Computed values

r2SCAN run on Mg4PdCu2 in R-3m finished: hull distance = 75 meV/atom, cohesive energy (E_coh) = 2.90 eV/atom, Fermi-level density of states = 0.37 per eV per atom, unenhanced Sommerfeld coefficient γ = 6.09 mJ/(mol K²), calculated density = 4.56 g/cc
r2SCAN run on YNp2O6 in P-3m1 finished: hull distance = 24 meV/atom, cohesive energy (E_coh) = 6.95 eV/atom, Fermi-level density of states = 0.61 per eV per atom, unenhanced Sommerfeld coefficient γ = 12.87 mJ/(mol K²), calculated density = 9.43 g/cc, ΔH_f (incl. SOC) = -3.648 eV/atom
r2SCAN run on Pd12Pt3Zn in P4/mmm finished: hull distance = 13 meV/atom, cohesive energy (E_coh) = 4.33 eV/atom, Fermi-level density of states = 1.45 per eV per atom, unenhanced Sommerfeld coefficient γ = 54.7 mJ/(mol K²), calculated density = 13.45 g/cc, ΔH_f (incl. SOC) = -0.106 eV/atom
r2SCAN run on Cu2AuSiSe4 in I-42m finished: hull distance = 57 meV/atom, cohesive energy (E_coh) = 3.52 eV/atom, Fermi-level density of states = 0.77 per eV per atom, unenhanced Sommerfeld coefficient γ = 14.64 mJ/(mol K²), calculated density = 6.39 g/cc, ΔH_f (incl. SOC) = -0.267 eV/atom
r2SCAN run on Mg4AgIn2 in Cmmm finished: hull distance = 73 meV/atom, cohesive energy (E_coh) = 2.16 eV/atom, Fermi-level density of states = 0.31 per eV per atom, unenhanced Sommerfeld coefficient γ = 5.18 mJ/(mol K²), calculated density = 4.57 g/cc
r2SCAN run on LaMn6Ge6 in Amm2 finished: hull distance = 102 meV/atom, cohesive energy (E_coh) = 3.83 eV/atom, Fermi-level density of states = 0.35 per eV per atom, unenhanced Sommerfeld coefficient γ = 10.8 mJ/(mol K²), calculated density = 6.95 g/cc
r2SCAN run on LaIn3 in P63/mmc finished: hull distance = 0.0 meV/atom, cohesive energy (E_coh) = 3.38 eV/atom, Fermi-level density of states = 0.35 per eV per atom, unenhanced Sommerfeld coefficient γ = 3.32 mJ/(mol K²), calculated density = 7.44 g/cc [expt.: LaIn3 (Pm-3m): Sommerfeld coefficient = 6.28 mJ/(mol K²)]
r2SCAN run on Sc2WSi2 in P4/mbm finished: hull distance = 84 meV/atom, cohesive energy (E_coh) = 5.68 eV/atom, Fermi-level density of states = 0.49 per eV per atom, unenhanced Sommerfeld coefficient γ = 5.80 mJ/(mol K²), calculated density = 6.43 g/cc, ΔH_f (incl. SOC) = -0.604 eV/atom
r2SCAN run on Sc6CoAl2 in P-62m finished: hull distance = 37 meV/atom, cohesive energy (E_coh) = 4.30 eV/atom, Fermi-level density of states = 0.55 per eV per atom, unenhanced Sommerfeld coefficient γ = 11.70 mJ/(mol K²), calculated density = 3.37 g/cc
r2SCAN run on ScMg3Ag4 in P4/mmm finished: hull distance = 20 meV/atom, cohesive energy (E_coh) = 2.80 eV/atom, Fermi-level density of states = 0.43 per eV per atom, unenhanced Sommerfeld coefficient γ = 8.08 mJ/(mol K²), calculated density = 6.14 g/cc
r2SCAN+U+rVV10 run on Cu2MoBr6 in C2/m finished: hull distance = 56 meV/atom, Fermi-level density of states = 0.62 per eV per atom, unenhanced Sommerfeld coefficient γ = 13.14 mJ/(mol K²), calculated density = 4.96 g/cc
r2SCAN run on Ba2Ag5Au12 in R-3m finished: hull distance = 22 meV/atom, cohesive energy (E_coh) = 3.44 eV/atom, Fermi-level density of states = 0.22 per eV per atom, unenhanced Sommerfeld coefficient γ = 9.9 mJ/(mol K²), calculated density = 13.61 g/cc, ΔH_f (incl. SOC) = -0.303 eV/atom